Calculated properties

* La2Ni4CuGa3 in P-4m2: r2SCAN meta-GGA hyperbolic bandwidth 0.00 eV, ⟨ε_2^inter⟩ (800–2500 nm) 36
* 3C-SiC in F-43m: AM05 atomic volume 10 Å3/atom [lab value: volume = 10.35 Å³/atom (diffraction)]
* TbCuPb in P63mc: HSE06 hybrid DFT intrinsic charge-carrier density (n_i, 300 K) 4.3e+20 cm⁻³, intrinsic charge-carrier density (n_i, 600 K) 4.5e+20 cm⁻³, intrinsic charge-carrier density (n_i, 900 K) 4.8e+20 cm⁻³
* Ti2GaC in R-3m, (11-20)-oriented surface, 6.1 Å film: HSE06 hybrid DFT calculated band-gap energy 0.0 eV
* Ca2PdAg in P21/m: r2SCAN meta-GGA V_zz at the Pd nucleus 3.71 ×10²¹ V/m², asymmetry parameter of the electric field gradient at Pd 0.44, absolute value of eQV_zz/h at the palladium nucleus 59.3 MHz, highest Pd NQR frequency 17.2 MHz, V_zz at the Ag nucleus 6.18 ×10²¹ V/m², asymmetry parameter of the electric field gradient at Ag 0.81
* Ba2NiRuO6 in Fm-3m: r²SCAN+U atomic volume 13 Å3/atom
* Pt6Zn2B in Fm-3m: r2SCAN meta-GGA formation energy -0.4 eV per atom
* LiAl2S3I in Cm: PET-MAD-S 1.6 (machine-learned potential) lowest zone-center optical phonon frequency (negative if imaginary) 45.44 cm⁻¹